Crystal, Space group, System, experimental value, Functional, Remark, Result
Mg8Mn3O11, R-3m, -, -, r²SCAN+U, -, energy above hull (E_hull) 14 meV/atom; density ρ 4.14 g/cm³
dhcp Gd, -, -, -, DFT (r2SCAN), -, number of electrons in occupied 5d states per Gd atom 2.1; band center ε_5d − EF of occupied Gd states -1.20 eV; number of electrons in occupied 4f states per Gd atom 7.0; band center ε_4f − EF of occupied Gd states -5.79 eV
SrAu2Cu, R-3m, "(11-20) surface, 11.1 Å film", -, DFT (r2SCAN), -, work function φ 3.62 eV
Sr6Ir5O15, R32, -, -, hybrid DFT (HSE06), -, highest Ir on-site moment magnitude within atom-centered spheres 0.48 μB
HfMo2VC4, P4/mmm, -, -, HISS, -, density of electronic states g(E) within roughly 0.2 eV on either side of the Fermi level 0.332 states/eV per atom
"PbHfO3/PbZrO3 heterojunction, coherently strained to (001)-oriented PbHfO3", -, -, -, a dielectric-dependent hybrid + spin-orbit coupling, -, valence band discontinuity ΔEv (positive if higher in PbHfO3) -0.021 eV; theoretical Eg(PbHfO3) 3.484 eV; theoretical Eg(PbZrO3) 3.623 eV
Cu2HgSnTe4, I-42m, -, "density 6.66 g/cm³ (tetragonal, directly measured density)", r²SCAN+rVV10, -, density ρ 6.68 g/cm³; energy above the lowest-energy combination of other phases 2 meV/atom; atomization energy per atom 2.98 eV per atom; DOS at the Fermi level 0.03 per eV per atom
Y3Ni7Si2, R-3m, -, -, DFT (r2SCAN), -, spectral reflectance R(λ) at 450 nm 46 %; spectral reflectance R(λ) at 550 nm 55 %; spectral reflectance R(λ) at 633 nm 61 %; spectral reflectance R(λ) at 650 nm 60 %
AuP2, P21/c, -, -, DFT (r2SCAN), -, lowest Γ-point phonon frequency excluding acoustic modes (imaginary reported as negative) 41.55 cm-1; mean phonon thermal conductivity κph at a temperature of 300 K 2.958 W/(m K); orientation-averaged phonon thermal conductivity at 300 K for isotopically pure material 2.958 W/(m K)
Ba2NbMoN5, Cmc21, -, -, DFT (r2SCAN), -, magnitude of e²qQ/h at the Mo site 4.79 MHz; maximum molybdenum nuclear quadrupole resonance (NQR) frequency 1.37 MHz
paracelsian-type SrGa2Si2O8, -, "Si on the Ga site, crystallographic site 4e at (0.07, 0.69, 0.05), synthesis conditions most favoring the defect", -, r²SCAN with HSE06 band edges, further charges may be stable, midgap formation energy -0.97 eV
Pb5GeCl12, C2/m, -, -, r²SCAN+rVV10, -, energy above hull (E_hull) 98 meV/atom; atomization energy per atom 3.24 eV per atom; density ρ 4.81 g/cm³; E_form (SOC) -1.194 eV per atom
Zr3CoAl3Sn2, P-62m, -, -, DFT (r2SCAN), -, number of electrons in occupied 4d states per Zr atom 3.2; band center ε_4d − EF of occupied Zr states -2.23 eV; number of electrons in occupied 3d states per Co atom 7.9; band center ε_3d − EF of occupied Co states -2.27 eV; number of electrons in occupied 3p states per Al atom 2.2; band center ε_3p − EF of occupied Al states -3.78 eV
YVB4, Pbam, -, -, DFT (r2SCAN), -, V/N 10.0 Å^3/atom
TaRuAs, F-43m, "P dopant on an As site, in the growth limit that most favours this defect", -, r²SCAN with HSE06 band edges, -, formation energy in the 0 charge state with the Fermi level at the valence band maximum 0.78 eV
CaZrBi2, R-3m, -, -, hybrid DFT (HSE06), -, lowest Γ-point phonon frequency excluding acoustic modes (imaginary reported as negative) 87.11 cm-1
PbGeBr4, C2/m, -, -, DFT-LDA, without LO-TO splitting, highest optical phonon frequency at Γ 173 cm-1
InAlTe3, Cc, calculated at 300 K, -, r²SCAN+rVV10, -, heat-carrier mean free path (median) 62 nm; median group velocity vg of the heat carriers 1.6 km s⁻¹; median relaxation time of heat-carrying phonons 37 ps
P21/c HfO2(10-1) on I4/mcm BaTe2(112), -, -, -, r²SCAN+rVV10 with HSE06 band edges, -, valence band discontinuity ΔEv (positive if higher in HfO2) -3.37 eV; conduction band discontinuity ΔEc (positive if higher in HfO2) 1.22 eV
Ga3Al2NSb4, R3m, -, -, PET-OMAD-S (machine-learned potential), -, formation enthalpy 0.09 eV per atom
SnIrTe, P21/c, -, -, DFT (r2SCAN), -, B0 115 GPa
HoNi2B2, C2/c, -, -, DFT (r2SCAN), -, lightness in the CIE L*a*b* color space 76; CIELAB a* -2; colour coordinate b* 6; chroma (C*ab) 6
hcp Zn, P63/mmc, -, "shear modulus 42 GPa (hcp), Young's modulus 97 GPa (hcp, commercial purity), Poisson's ratio 0.25 (polycrystal, 295 K), C11 161 GPa (hexagonal, single crystal, 298 K, adiabatic), C12 36.4 GPa (single crystal, 300 K), C13 50.8 GPa (hexagonal, single crystal)", revTPSS, -, modulus of elasticity in shear (isotropic) 41.7 GPa; tensile modulus (isotropic) 109 GPa; Poisson's ratio of a randomly oriented polycrystal 0.307; single-crystal elastic constant C11 185 GPa; single-crystal elastic constant C12 62.7 GPa; single-crystal elastic constant C13 79.3 GPa
MgZn2Te3, Cc, mobile electrons, -, HSE06 + spin-orbit coupling, -, absolute Seebeck coefficient S(T = 900 K) at doping level N = 1e+18 cm⁻³ -416 μV/K; absolute Seebeck coefficient S(T = 900 K) at doping level N = 1e+19 cm⁻³ -234 μV/K; absolute Seebeck coefficient S(T = 900 K) at doping level N = 1e+20 cm⁻³ -146 μV/K
RbAg2VBr6, P1, -, -, hybrid DFT (HSE06), -, theoretical smallest valence-to-conduction band separation at the same k-point 1.83 eV
Ga4AlP3As2, R3m, -, -, PET-MAD-S 1.6 (machine-learned potential), -, B0 72 GPa
Na7Ga2P5, P21/m, -, -, DFT (r2SCAN), -, formation enthalpy -0.54 eV per atom
AuCrS2, R-3m, (10-10)-plane biaxial strain: -1%, -, mBEEF, -, net spin moment 0.00 μ_B/atom
La3B2N3, P2/m, -, -, DFT (r2SCAN), -, number of electrons in occupied 2p states per N atom 3.9; band center ε_2p − EF of occupied N states -3.50 eV
NaAlSi3O8, Pc, -, -, DFT (r2SCAN), -, mean Bader charge on sodium atoms 0.91 e; mean Bader charge on aluminum atoms 2.58 e; mean Bader charge on silicon atoms 3.35 e; mean Bader charge on oxygen atoms -1.69 e
C3Te2, Cmce, -, -, rev-vdW-DF2, doubtful: the gap is so narrow that the bands may be crossed or inverted, theoretical bandgap energy 0.07 eV
Sc3CuPt, P2/c, 2 + 2 superlattice, -, hybrid DFT (HSE06), -, theoretical bandgap energy 0.00 eV